crystal & space group & case & functional & remark & result & experiment \\
\hline
In3GaO6 & R3 & Zn substituting for In (site 3 of 3), 1 in 12 & GGA-PBEsol & - & calculated widest band gap in the vicinity of the Fermi level 1.299 eV; calculated gap between the highest occupied and lowest unoccupied levels 0.000 eV & - \\
BaIrSn$_3$ & I4mm & - & r²SCAN & - & calculated electronic band gap 0.0 eV & - \\
Mg5Zn2O7 & C2/m & - & GGA-PBE & - & static dielectric constant 14 & - \\
gamma-GeSe & P63mc & - & r2SCAN+D4 & - & energy barrier for interlayer sliding 1.19 meV/Å^2; interlayer sliding barrier (at the harder gap if there are two) 24.05 meV/Å^2 & - \\
GaSiP & P21 & - & HSE & - & net spin moment 0.0 μ_B/atom & - \\
NaMn2SbSe & I41md & - & r²SCAN & - & largest altermagnetic splitting between spin-up and spin-down bands 0.65 eV; average altermagnetic spin splitting 0.261 eV; E(lowest non-altermagnetic order) − E(lowest altermagnetic order) 0.5 meV per magnetic atom & - \\
HfBe6B6 & R-3m & - & r²SCAN & - & volumetric mass density 4.07 g/cm³; energy of cohesion 4.84 eV per atom; total density of states (TDOS) at E$_F$ 0.18 per eV per atom & - \\
MoC$_2$ & P6/mmm & cell parameters taken from MoB$_2$ & GGA-PBEsol & - & in-plane ρλ product 3.264 10⁻¹⁶ Ω m²; ρλ product along [001] 3.997 10⁻¹⁶ Ω m² & - \\
LiOH & P4/nmm & - & HSE & - & net spin moment 0.0 μ_B/atom & - \\
WMoS$_2$Te$_2$ & Cm & two-dimensional crystal, N = 2 layers & vdW-DF-C09 & - & cleaving energy 0.7 J/m^2 & - \\
CsCuCl$_2$ & P3$_2$21 & - & r2SCAN+rVV10 & - & calculated electronic band gap 2.0 eV & - \\
SrSb$_3$ & C2/m & - & r2SCAN+rVV10 & - & E$_{form}$ -0.6 eV per atom & - \\
LaP & Cmcm & - & GGA-PBE & - & volumetric mass density 5.39 g/cm³; signed distance to the hull of all other phases (positive above) 189 meV/atom; energy of cohesion 5.26 eV per atom; total density of states (TDOS) at E$_F$ 0.07 per eV per atom & LaP (Fm-3m): density = 5.22 g/cm³, cohesive energy = 1050 kJ/mol, or 5.441 eV per atom (heats of formation) \\
GaSb–40% AlSb solid solution with 10^19.65 cm⁻³ Be doping, grown at 700 °C (anion share 0.6) & - & - & r2SCAN & - & log10 of the hole concentration in cm⁻³ 19.65; acceptor level above the valence band maximum 0.0177 eV; log₁₀(compensating charge density/cm⁻³) 13.8; log10 concentration at the solubility limit (at./cm³) 20.23; dopant supersaturation -0.277 eV & - \\
RaCuSi$_2$O$_6$ & P4/mmm & - & r²SCAN & - & net spin moment 0.0 μ_B/atom & - \\
Na$_3$Cr$_5$O$_8$ & R$\bar{3}$m & - & r2SCAN+U & the magnetic order is undecided & largest local moment 2.98 μ_B; magnetisation μ$_{0M}$ 0.00 T; abs(P(E$_F$)) 0.0 % & - \\
Ra$_7$BaPt & I4mm & - & GGA-PBEsol & - & logarithmic average phonon frequency ω$_{log}$ 4.5 meV; electron–phonon coupling constant times mean square phonon energy 4 meV² & - \\
rock-salt HfN & Fm-3m & +1% biaxial strain in the (001) plane & GGA-PBEsol & - & lowest zone-center optical phonon frequency (negative if imaginary) 473.9 cm^-1; phonon-limited basal-plane resistivity at 300 K 12.66 uOhm cm; c-axis ρ$_e$-ph at 300 K 11.01 uOhm cm; EPC constant λ 0.755; mean free path of electrons at 300 K 5.629 nm & unstrained HfN (cubic, Fm-3m): resistivity = 33 μΩ cm (298 K); unstrained HfN (rock-salt, Fm-3m): resistivity = 33 μΩ cm (bulk, approximate) \\
rock-salt KCl & Fm-3m & - & WC & - & V/N 31 Å^3/atom & volume = 31.08 Å³/atom (298 K, diffraction) \\
Th$_2$ZrRh$_3$Sn$_3$ & Amm2 & - & GGA-PBEsol & - & net spin moment 0.0 μ_B/atom & - \\
TaEuBa2O6 & Fm-3m, no. 225 & - & r²SCAN & - & volumetric mass density 7.51 g/cm³; signed distance to the hull of all other phases (positive above) 7 meV/atom; energy of cohesion 6.39 eV per atom & - \\
BaLu2ZnO5 & Immm & no spin & GGA-PBE & - & E$_{form}$ -2.8 eV per atom & - \\
D03 PrMg$_3$ & - & - & r²SCAN & - & volumetric mass density 3.47 g/cm³; signed distance to the hull of all other phases (positive above) -34 meV/atom; total density of states (TDOS) at E$_F$ 0.48 per eV per atom & density = 3.485 g/cm³ (Fe3Al type, single crystal) \\
defect chalcopyrite HgAl$_2$Se$_4$ & - & - & PET-OMAD-S (machine-learned potential) & - & E$_{form}$ -0.7 eV per atom & - \\
hexagonal VB$_2$ & - & - & LDA & doubtful: it includes the strain energy of another functional's geometry & E$_{form}$ -0.8 eV per atom & formation enthalpy = -203.67 kJ/mol (298 K) \\
CaBiUN$_2$ & Cmcm & - & r2SCAN+rVV10 & - & volumetric mass density 8.53 g/cm³; energy of cohesion 5.30 eV per atom; total density of states (TDOS) at E$_F$ 0.21 per eV per atom & - \\
InGa$_5$Se$_6$ & Cm & two-dimensional crystal, layer number N = 1 & r2SCAN+D3(BJ) & - & cleaving energy 0.3 J/m^2 & - \\
AuCu I & - & +1.5% (001) biaxial strain & GGA-PBEsol & - & strain along the (001) plane normal -2.495 % & - \\
ScSbTe & P4/nmm & ISPIN = 1 & r²SCAN & - & V/N 26 Å^3/atom & - \\
Bi$_4$SnTe$_7$ & P$\bar{3}$m1 & - & HSE & - & calculated electronic band gap 0.7 eV & - \\
RbCr$_2$F$_6$ & C2/c & - & r2SCAN+U & - & volumetric mass density 3.60 g/cm³ & - \\
Ni$_2$B & I4/mcm & zinc-on-nickel substitution (Zn$_{\mathrm{Ni}}$), 1 out of 16 & GGA-PBEsol & - & substitution energy E$_{sub}$ 0.6 eV & - \\